| Compound | Space group | System | Method | Result | lab value |
|---|---|---|---|---|---|
| ZrTiSi | P-62m | - | PBE | formation energy from the elements -0.8 eV per atom | - |
| LaIrSi3 | I4mm | -2% biaxial strain in the (001) plane | PBEsol | phonon-limited basal-plane resistivity at room temperature 22.42 micro-ohm cm; phonon contribution to the c-axis resistivity at room temperature 24.86 micro-ohm cm; EPC constant λ 0.349; mean free path le of conduction electrons at room temperature 9.233 nm | unstrained LaIrSi3 (BaNiSn3-type tetragonal, I4mm): electron–phonon coupling constant = 0.41 (ceramic, by McMillan's formula, McMillan inversion of heat capacity data) |
| KNbSe2 | P63/mmc | - | r²SCAN | crystallographic density Dx 5.25 g cm⁻³; formation energy with respect to competing phases 27 meV atom⁻¹; E_coh 4.27 eV per atom | - |
| NaBiPd2F8 | I422 | - | r2SCAN+rVV10 | formation energy from the elements -2.1 eV per atom | - |
| Rb2Ni3S4 | Fmmm | - | r2SCAN+rVV10 | crystallographic density Dx 4.06 g cm⁻³; formation energy with respect to competing phases -79 meV atom⁻¹; E_coh 4.07 eV per atom | - |
| Fe2NiIrPt | P2/m | - | r²SCAN | V/N 13 Å3/atom | - |
| Sc3Ti2N5 | R-3m | - | r²SCAN | spectral width of the transparent region above the lowest plasmon frequency 0.00 eV; width of the photon-energy range with indefinite permittivity 0.00 eV; chroma C* 2; lightness index L* 50; redness (a*) 1; b* (yellowness/blueness) -2 | - |
| Th3Ni3Sb4 | I-43d | - | r2SCAN+rVV10 | elastic shear modulus 72 GPa; E-modulus 179 GPa | - |